Calculated properties

nickel tantalum silicide Ni₂TaSi in P6₃/mmc by r2SCAN => formation energy per atom -0.54 eV per atom
HfSnSe3 in R3m by rev-vdW-DF2 => formation energy per atom -0.94 eV per atom
Sr-Au compound Sr₂Au in Fm-3m by r²SCAN+SOC => formation energy per atom -0.55 eV per atom
zirconium titanium carbide Zr₂TiC₃ in P-3m1 by r2SCAN => formation energy per atom -0.94 eV per atom
zinc-blende scandium phosphide by HSEsol => formation energy per atom -1.10 eV per atom; vs measured: ScP (Fm-3m): formation enthalpy = -343 kJ/mol, or -1.78 eV/atom (298 K, Knudsen effusion at 1767-2209 K)
Zr-Co-Al compound ZrCoAl in Pnma by r2SCAN => formation energy per atom -0.48 eV per atom
O'3-sodium nickel oxide by rev-vdW-DF2 => formation energy per atom -1.26 eV per atom
barium zirconium tin oxide Ba₂ZrSnO₆ in Fm-3m by PBEsol => formation energy per atom -2.87 eV per atom
vanadium manganese iron silicide V₃Mn₁₅Fe₃Si₇ in R3 by r2SCAN => formation energy per atom -0.30 eV per atom
NiIrSn8 in C222 by LDA (remark: doubtful: it includes the strain energy of another functional's geometry) => formation energy per atom -0.12 eV per atom